Ti$_{3}$NiPt$_{2}$ (space group Cmmm) / DFT-r2SCAN / bulk modulus B$_{0}$ 194 GPa
Mn$_{6}$Zn$_{2}$CN (space group P4/mmm) / DFT-r2SCAN / bulk modulus B$_{0}$ 118 GPa
Mn$_{2}$HfSe$_{6}$ (space group C2/m) / r²SCAN+rVV10 / bulk modulus B$_{0}$ 34 GPa
C8H10CdK2N2 (space group C2/c) / r²SCAN+rVV10 / bulk modulus B$_{0}$ 11 GPa
KInF$_{2}$Cl$_{2}$ (space group P4/mmm) / PET-MAD-S 1.6 (machine-learned potential) / bulk modulus B$_{0}$ 46 GPa
Ag$_{2}$Cu$_{2}$O$_{3}$ (space group I4$_{1}$/amd) / DFT-r2SCAN / bulk modulus B$_{0}$ 126 GPa
LiCaGaN$_{2}$ (space group P2$_{1}$/c) / DFT-r2SCAN / bulk modulus B$_{0}$ 115 GPa
CaYNiGa$_{2}$Si (space group I$\bar{4}$m2) / DFT-r2SCAN / bulk modulus B$_{0}$ 75 GPa
Mn$_{2}$Co$_{4}$PdPtNi$_{8}$ (space group I$\bar{4}$2m) / PET-OMat-S (machine-learned potential) / bulk modulus B$_{0}$ 155 GPa
gadolinium ferrite (space group Pnma) / r²SCAN+U / bulk modulus B$_{0}$ 191 GPa [lab value: bulk modulus 182 GPa (GdFeO3-type perovskite, isothermal, from high-pressure compression)]
Sc2OsSi2 (space group Pbam) / DFT-r2SCAN / bulk modulus B$_{0}$ 142 GPa
La$_{3}$CoSn (space group Pm$\bar{3}$m) / DFT-r2SCAN / bulk modulus B$_{0}$ 52 GPa
CeCoIn5 (space group P4/mmm) / revPBE / bulk modulus B$_{0}$ 60 GPa [lab value: bulk modulus 72.8 GPa]
Zr$_{3}$ZnGa$_{3}$ (space group C2/m) / DFT-r2SCAN / bulk modulus B$_{0}$ 122 GPa
Lu$_{5}$Ge$_{3}$ (space group P6$_{3}$/mcm) / DFT-r2SCAN / bulk modulus B$_{0}$ 84 GPa
CdMg2S2Se (space group R3m) / DFT-PBEsol / bulk modulus B$_{0}$ 54 GPa